Calculated properties

TiO(SO4) (space group Pnma)
functional: r2SCAN shifted to the HSE06 gap
onset of direct absorption at 1 per μm: 3.72 eV
theoretical onset above band gap: 0.02 eV
onset of direct absorption at 10 per μm: 3.77 eV
direct absorption at 589 nm: 0.00 per μm
efficiency of an ideal solar cell 0.5 μm thick by direct absorption: 0.5 %

CdCl2 (space group R-3m), electrons
functional: HSE06+SOC
Seebeck coefficient at 900 K (doping 1e+18 per cm³): -510 μV/K
Seebeck coefficient at 900 K (doping 1e+19 per cm³): -314 μV/K
Seebeck coefficient at 900 K (doping 1e+20 per cm³): -138 μV/K

orthorhombic barium disilicide (space group Pnma), (010) in-plane biaxial strain of +1.6%
functional: evGW@r2SCAN
theoretical smallest direct gap: 1.733 eV
experimental value: BaSi2 (Pnma): smallest direct gap = 1.39 eV (film, 500 nm, 295 K, direct absorption edge from photocurrent spectrum)

Hf₂(CN₂)N₂ (space group P-3m1)
functional: DFT-r2SCAN
bulk modulus: 179 GPa